{"compound": "Ba₃Sc₂Cu₂O₅S₂", "space_group": "I4/mmm", "method": "r²SCAN+D3(BJ)-ATM", "average electron effective mass [mₑ]": 0.46}
{"compound": "La2O2ClBr", "space_group": "P4mm", "method": "PBEsol", "cell parameter a [Å]": 4.086, "lattice constant c [Å]": 7.130, "D_calc [g/cm^3]": 5.932, "average nearest-neighbour interatomic distance [Å]": 2.648}
{"compound": "Mo₃In intermetallic", "space_group": "P4/mmm", "method": "HSE06", "cell volume per atom [Å^3/atom]": 16.9}
{"compound": "hexagonal close-packed titanium", "system": "+1% strain applied along the [0001] axis", "method": "GFN1-xTB (tight binding)", "cell volume per atom [Å^3/atom]": 18.3, "experimental value": "unstrained Ti (P63/mmc): volume 17.66 Å³/atom (diffraction)"}
{"compound": "rutile stannic oxide", "method": "r²SCAN", "remark": "doubtful: two programs disagree under PBEsol", "theoretical lowest direct band-gap energy E_dir [eV]": 1.733, "experimental value": "band gap 3.6 eV (bulk)"}
{"compound": "CoIr5Ga6", "space_group": "Cmmm", "method": "r²SCAN", "magnetic moment per atom [Bohr magnetons per atom]": 0.08}
{"compound": "BaAgInSe₃ (barium silver indium selenide)", "space_group": "P2₁/m", "system": "n-type carriers", "method": "HSE06 + SOC", "peak relaxation-time-normalized power factor at 300 K with S at least 100 μV K⁻¹ in absolute value [×10¹⁰ W/(m K² s)]": 1.8, "peak relaxation-time-normalized power factor at 600 K with S at least 100 μV K⁻¹ in absolute value [×10¹⁰ W/(m K² s)]": 5.4, "peak relaxation-time-normalized power factor at 900 K with S at least 100 μV K⁻¹ in absolute value [×10¹⁰ W/(m K² s)]": 22}
{"compound": "Gd₄O₄Se₃", "space_group": "Cm", "method": "HSE06", "theoretical Eg (direct) [eV]": 1.71, "experimental value": "Gd4O4Se3 (C2/m): band gap 1.46 eV (powder, diffuse reflectance)"}
{"compound": "Sr₂CaSnS₄ (strontium calcium tin sulfide)", "space_group": "P2/m", "method": "r²SCAN+rVV10 shifted to the HSE06 gap", "static index of refraction (electronic only)": 2.44, "electronic dielectric constant": 5.94, "index of refraction n for 589 nm light": 2.62, "long-wavelength birefringence": 0.030, "birefringence (λ = 589 nm)": 0.037, "direct absorption onset at α = 1 μm⁻¹ [eV]": 2.76}
{"compound": "CsNO3", "space_group": "Pmmn", "method": "r²SCAN", "N–O nearest-neighbor distance [Å]": 1.25, "Cs–O nearest-neighbor distance [Å]": 3.17}
{"compound": "Fr₂NaUCl₆ (francium sodium uranium chloride)", "space_group": "Fm3̄m", "method": "r²SCAN+U", "theoretical Eg (direct) [eV]": 2.46, "theoretical band gap including spin-orbit coupling [eV]": 2.20}
{"compound": "Ag2Au", "space_group": "Cmcm", "system": "on the lattice of Ag2In", "method": "PBEsol", "dimensionless electron–phonon coupling λel-ph": 0.237, "electronic MFP λe (T = 300 K) [nm]": 22.81}
{"compound": "SrBi₂S₄ (strontium bismuth sulfide)", "space_group": "R3̄m", "system": "in the CaBi₂S₄ lattice", "method": "LDA", "K0 [GPa]": 74}
{"compound": "Li₂Ti₃Pd₂AgIn₃", "space_group": "Imm2", "method": "HSEsol", "cell volume per atom [Å^3/atom]": 16.6}
{"compound": "Mg₂Pb₃Se₃S₂", "space_group": "Imm2", "system": "+1.5% uniaxial deformation along [100], cell otherwise fixed", "method": "OFR2", "theoretical lowest direct band-gap energy E_dir [eV]": 1.093}
{"compound": "TlSr₂ScBr₈ (thallium strontium scandium bromide)", "space_group": "P2/m", "method": "r²SCAN+rVV10", "electric field gradient Vzz at Tl [×10²¹ V/m²]": 10.9, "asymmetry parameter of the electric field gradient at Tl": 0.95, "electric field gradient Vzz at Sr [×10²¹ V/m²]": 2.22, "asymmetry parameter of the electric field gradient at Sr": 0.89, "abs(CQ) for Sr [MHz]": 16.4, "highest ν_NQR(Sr) [MHz]": 2.54}